First-principles data

When Bi2 O1 S2 in P4/nmm (at a pressure of 2 GPa) is calculated with HSE06+D3(BJ), the calculated electronic band gap is 1.3 eV. In the lab, Bi2 O1 S2 (P4/nmm) shows an optical gap of 0.99 eV (from a Tauc plot that assumes a direct transition, at an unstated temperature, by diffuse reflectance, on a powder).